DFT results

K4SnSiS6 in P1 by hybrid DFT (HSE06) → calculated bandgap 3.59 eV
TaIr in I41/amd by hybrid DFT (HSE06) → calculated bandgap 0.00 eV
Cs8Ga7TcO16(OH)4 in P1 by hybrid DFT (HSE06) → calculated bandgap 2.93 eV
Ra2YbSbO6 in Fm-3m by hybrid DFT (HSE06) → calculated bandgap 4.51 eV
Co2Pd6Ni in Fmmm, -0.75% biaxial strain in the (001) plane by PBEsol+DMFT → calculated bandgap 0.00 eV
MgCdO2 in R-3m by SCAN → calculated bandgap 1.92 eV
TaPt3 in Pm-3m, at the lattice parameters of TaRu3 by hybrid DFT (HSE06) → calculated bandgap 0.00 eV
BiGa2BO6 in C2/c by hybrid DFT (HSE06) → calculated bandgap 4.36 eV
Zn2Ga2O5 in R3m by DD-r2SCANH → calculated bandgap 4.03 eV
BaAg2Sn2 in I4/mmm, +1.5% (100) biaxial strain, out-of-plane dimension fixed by DFT (r2SCAN) → calculated bandgap 0.00 eV
TaTe2 in P6_3/mmc by rev-vdW-DF2 → calculated bandgap 0.00 eV; vs lab value: TaTe2 (C2/m): band gap = 0 eV (metallic, no gap)
BaS in R3m by hybrid DFT (HSE06) → calculated bandgap 3.21 eV; vs lab value: BaS (Fm-3m): band gap = 3.88 eV